Calculated properties

When Ba2ScPaO6 (Fm-3m) is calculated with r2SCAN meta-GGA, the formation energy is -3.64 eV per atom.
We ran WC on LiZn2GaS4 (I-42m) (-2.4% biaxial strain in the (100) plane) and found that its theoretical band gap is 2.40 eV.
We ran r2SCAN meta-GGA on LiLa2Al3 (R-3m) and found that its interband ε2 (3 eV) is 11 and its interband ε2 (5 eV) is 6.2.
When Cs4SiS4 (P42/nmc) is calculated with a photovoltaic cell's simulation (drift-diffusion, with HSE06's gap and AMSET on r2SCAN's bands), the cell efficiency under the laser at 405 nm is 0.00 %.
We ran r2SCAN meta-GGA on BiMgZnO2(AsO4) (P21/m) and found that its hole self-trapping energy is 0.46 eV and its depth of the self-trapped hole's level is 1.05 eV.
When Ba2IrO3 (Immm) is calculated with Eliashberg theory (on r2SCAN's linear response, with PBEsol's spin-orbit correction), the Sommerfeld coefficient γ in r2SCAN, with any correction for spin-orbit coupling is 4.97 mJ/(mol K²), the superconducting temperature by anisotropic Eliashberg theory in r2SCAN, with any correction for spin-orbit coupling is 0.0 K, the electron-phonon coupling λ is 0.11, the superconducting temperature by isotropic Eliashberg theory in r2SCAN, with any correction for spin-orbit coupling is 0.0 K, the product of λ and the phonons' mean square energy in r2SCAN, with any correction for spin-orbit coupling is 149 meV² and the logarithmic mean energy of the phonons that couple is 20.8 meV.
When zinc-blende GaSb (F-43m) is calculated with HSE06 + spin-orbit coupling, the undoped conductivity over relaxation time (600 K) is 0.0047 ×10¹⁸ per Ω m s and the undoped conductivity over relaxation time (900 K) is 0.093 ×10¹⁸ per Ω m s.
When amorphous (Al2O3)0.383(HfO2)0.582(Ta2O5)0.035 is calculated with r2SCAN+rVV10 (remark: a learned potential made the glass; this method failed its lab check; its conductivities tend to be low), the Allen-Feldman thermal conductivity at 300 K is 0.908 W/(m K) and the thermal diffusivity at 300 K is 0.364 mm²/s.
We ran r2SCAN meta-GGA on Y2ScRhGa3Si2 (Amm2) and found that its volume is 18.3 Å³ per atom.
We ran HSE06 hybrid DFT on C16H12N4O4Zn (C2/c) and found that its theoretical band gap is 4.04 eV.
When Y2ZrPt2 (P4/mbm) is calculated with r2SCAN meta-GGA, the mean Bader charge (Y) is 1.65 e, the mean Bader charge (Zr) is 0.94 e and the mean Bader charge (Pt) is -2.12 e.
We ran r2SCAN meta-GGA on MgCu3Au4 (Pmma) and found that its volume is 15.2 Å³ per atom.
We ran r2SCAN meta-GGA on Sr2ScNbO6 (P21/c) and found that its nearest neighbours (Nb–O) is 1.99 Å, its nearest neighbours (Sc–O) is 2.10 Å and its nearest neighbours (Sr–O) is 2.54 Å.
We ran r2SCAN+rVV10 on PbHgPaBr6 (P-31c) and found that its magnetic moment is 0.11 μB per atom.
When amorphous (Nb2O5)0.099(TeO2)0.901 is calculated with r2SCAN with HSE06's shift (remark: a learned potential made the glass), the theoretical Tauc gap is 3.527 eV and the refractive index at 633 nm is 2.206.
When Mg3Au3Zn2 (Immm) is calculated with r2SCAN meta-GGA, the interband ε2 (0.5 eV) is 100, the interband ε2 (0.75 eV) is 50, the interband ε2 (1 eV) is 36, the interband ε2 (1.25 eV) is 29, the interband ε2 (1.5 eV) is 21 and the interband ε2 (2 eV) is 13.
When a native Li interstitial in Na3As-type Li3P (in the growth that favours it most) is calculated with r2SCAN with HSE06 band edges, the formation energy with Fermi level in mid gap is -0.22 eV.
When Ba3Pd2Sb3 (Cmcm) is calculated with r2SCAN+rVV10, the permittivity at 633 nm (ε1) is 7.1 and the permittivity at 633 nm (ε2) is 12.
When Ag2HgPbS2TeSe (P1) is calculated with DFT (PBEsol), the lowest optical phonon at the zone centre (negative if imaginary) is 25.84 cm⁻¹.
When C (Fd-3m) (-0.5% uniaxial strain along [110]) is calculated with HSE06 hybrid DFT, the theoretical smallest direct gap is 6.901 eV. When unstrained C (Fd-3m) is measured, the smallest direct gap is 7.3 eV (ultraviolet reflectance with Kramers-Kronig analysis).
We ran r2SCAN meta-GGA on La2Ni2Al (Immm) and found that its permittivity at 633 nm (ε1) is -3.2 and its permittivity at 633 nm (ε2) is 23.
We ran r2SCAN+rVV10 on HNiS2 (Pmn21) and found that its density of states within about 0.2 eV of the Fermi level is 0.220 states/eV per atom.
When PtSe2 (0001)/Gd2BiO2 (001) is calculated with r2SCAN+rVV10, the work of separation is 2.24 J/m², the shortest distance across is 2.88 Å and the contact potential is 1.03 eV.
When RaSrTa4N8 (P-31m) is calculated with HSE06 hybrid DFT, the theoretical least direct gap is 3.82 eV.
We ran DFT-LDA on FeIrPt6 (I4/mmm) (+2% biaxial strain in the (001) plane) and found that its volume is 14.4 Å³ per atom.
When Ga4Te3Se (P3m1) (at 4.5 GPa) is calculated with r2SCAN+D3(BJ), the lowest optical phonon at the zone centre (negative if imaginary) is 29.69 cm⁻¹.
We ran DFT (PBEsol) on Sn2F3Cl (Cmcm) and found that its lowest optical phonon at the zone centre (negative if imaginary) is -49.27 cm⁻¹, its mean electronic relative permittivity is 3.936 and its long-wavelength refractive index (mean over directions) is 1.984.
When Dy3NiGaSe7 (P63) is calculated with r2SCAN meta-GGA, the electron density of states mass is 5.1 m_e, the effective density of conduction states at 300 K is 2.9e+20 per cm³, the distance to the next conduction band of its spin is 0.00 eV, the hole mass is 2.3 m_e, the hole density of states mass is 2.7 m_e and the effective density of valence states at 300 K is 1.1e+20 per cm³.
We ran HSE06+D3 on O1-NiO2 (P-3m1) (-3% uniaxial strain along [0001]) and found that its theoretical band gap is 2.55 eV.
When electrons in the conduction band of CdInSbS (R3m) is calculated with r2SCAN + spin-orbit coupling (remark: The undoped crystal's own electrons and holes change the coefficient by 10 μV/K or more up to 10¹⁹ per cm³ at 300 K, up to 10¹⁹ at 600 K and up to 10²⁰ at 900 K, and the second set's often at heavier doping and lower temperature too. Those values, of which some even have their sign reversed, hang on the gap, and on giving electrons and holes the same relaxation time. r2SCAN usually makes a gap too narrow. HSE06 gives these bands a gap of 0.04 eV), the highest power factor over relaxation time (300 K) is 2.5 ×10¹⁰ W/(m K² s), the highest power factor over relaxation time (600 K) is 4.6 ×10¹⁰ W/(m K² s) and the highest power factor over relaxation time (900 K) is 7.6 ×10¹⁰ W/(m K² s).
We ran DFT-LDA on LaAuSn (F-43m) (remark: doubtful: the gap is so narrow that the bands may be crossed or inverted) and found that its theoretical smallest direct gap is 0.144 eV.
We ran r2SCAN meta-GGA on RuCuAl2 (P4/mmm) and found that its colour CIELAB (L*) is 76, its colour CIELAB (a*) is -1, its colour CIELAB (b*) is 23 and its colour CIELAB (C*) is 23.